Computed values

When NaAu2F7 in C2/c is calculated with r²SCAN, the energy above hull is 20 meV/atom, the cohesive energy is 3.00 eV/atom, the density is 5.92 g/cm³ and the formation energy with spin-orbit coupling is -1.612 eV/atom.

When tetragonal MgInRhO4 in No. 91 is calculated with r²SCAN, the energy above hull is 9 meV/atom, the cohesive energy is 4.81 eV/atom and the density is 6.23 g/cm³.

When tetragonal V2MoPd in No. 129 is calculated with r²SCAN, the volume is 14 Å³/atom.

When CaTaAsO6 in P-31c is calculated with HSE06, the calculated band gap is 4.6 eV.

We ran r2SCAN+rVV10 on YSi2 (103) (I41/amd) on Ti3Al (10-10) (P63/mmc) and found that its work of separation is 2.88 J/m², its shortest distance across is 2.38 Å and its contact potential is 0.07 eV.

When Lu5Si3 in P63/mcm is calculated with vdW-DF2, the formation energy is -0.5 eV/atom.

We ran r²SCAN on orthorhombic Sc5Ga2Bi2 in No. 64 and found that its density is 6.28 g/cm³.

When triclinic LiMn2(PO4)3 in No. 2 is calculated with r2SCAN+U, the energy above hull is 14 meV/atom and the density is 3.26 g/cm³.

We ran r²SCAN on zinc-blende CrTe and found that its volume is 30 Å³/atom. When CrTe (P63/mmc) is measured, the volume is 21.31 Å³/atom (diffraction).

We ran r2SCAN+rVV10 with HSE06 band edges on an AlInP2 (112) (P-4m2) [zincblende (110)]/HgCdTe2 (100) (P-4m2) [zincblende (110)] stack and found that its valence offset (film less substrate) is -0.39 eV and its conduction offset (film less substrate) is 1.36 eV.

We ran r2SCAN-L on WC-type ZrTe and found that its reflectance at 589 nm is 43.24 %, its refractive index at 589 nm is 3.643, its extinction coefficient at 589 nm is 2.029, its refractive index at 193 nm is 1.649 and its extinction coefficient at 193 nm is 2.582.

When monoclinic AgBi2S3Cl in No. 11 is calculated with PBEsol, the lattice constant a is 7.643 Å, the lattice constant b is 3.968 Å, the lattice constant c is 10.69 Å, the density is 6.918 g/cm³, the mean distance to the nearest neighbour is 2.689 Å and the β of the conventional cell is 103.2 °. Measurements on it find a = 7.765, b = 3.999, c = 10.829 Å (X-ray diffraction, on the paper's own axes).